Computed values

PBE0 run on disilicon dinitride oxide (Cmc2_1, No. 36), N_O–C_N complex finished: binding energy (positive if they attract) (C_N(+1) + N_O(+1) → C_N–N_O(+2)) = 0.88 eV, binding energy (positive if they attract) (C_N(0) + N_O(+1) → C_N–N_O(+1)) = 0.78 eV, binding energy (positive if they attract) (C_N(0) + N_O(0) → C_N–N_O(0)) = 0.22 eV, binding energy (positive if they attract) (C_N(0) + N_O(-1) → C_N–N_O(-1)) = 0.09 eV, binding energy (positive if they attract) (C_N(-1) + N_O(-1) → C_N–N_O(-2)) = -0.66 eV
DFT (PBEsol) run on copper indium diselenide (I-42m, No. 121) finished: volume = 25 Å³/atom; vs experiment: CuInSe2 (I-42d): volume = 24.26 Å³/atom (diffraction)
evGW0 run on Ag2CdGeTe2S2 (C2, No. 5) finished: computed band gap = 1.2 eV
r2SCAN with HSE06 band edges run on Bi6Ti3TeO18 (P1), Pb on Bi's site, site 1a at 0 0 0, in the growth that favours it most (remark: further charges may be stable) finished: formation energy with Fermi level in mid gap = 0.35 eV
DFT (r2SCAN) run on TaV4W3 (Pmmm, No. 47) finished: mean Bader basin volume (Ta) = 17.2 Å³, mean Bader basin volume (V) = 10.7 Å³, mean Bader basin volume (W) = 19.3 Å³
DFT (r2SCAN) run on Fr2Au2Tl (C2/c, No. 15) finished: electrons per atom (filled shells, Au 5d) = 9.8, band centre from the Fermi level (filled shells, Au 5d) = -4.03 eV, electrons per atom (filled shells, Tl 6s) = 1.8, band centre from the Fermi level (filled shells, Tl 6s) = -6.36 eV, electrons per atom (filled shells, Tl 6p) = 1.9, band centre from the Fermi level (filled shells, Tl 6p) = -2.25 eV
DFT (PBEsol) run on NaLiAgBi (F-43m, No. 216) finished: lowest optical phonon at the zone centre (negative if imaginary) = 80.66 cm⁻¹
r2SCAN + spin-orbit coupling run on ordered Mg0.5Cd0.25Zn0.25O (I-42m, No. 121), p-type transport finished: Seebeck coefficient at 900 K (doping 1e+18 per cm³) = 845 μV/K, Seebeck coefficient at 900 K (doping 1e+19 per cm³) = 647 μV/K, Seebeck coefficient at 900 K (doping 1e+20 per cm³) = 449 μV/K, Seebeck coefficient at 900 K (doping 1e+21 per cm³) = 256 μV/K